Pt4Si3P2S3 in R3; HSE06; mean atomic volume 15.9 A^3/atom
wurtzite zinc oxide; PET-MAD-S 1.6+D3(BJ) (machine-learned potential); mean atomic volume 11.7 A^3/atom; vs experimental value: volume = 11.90 Å³/atom (293 K, diffraction)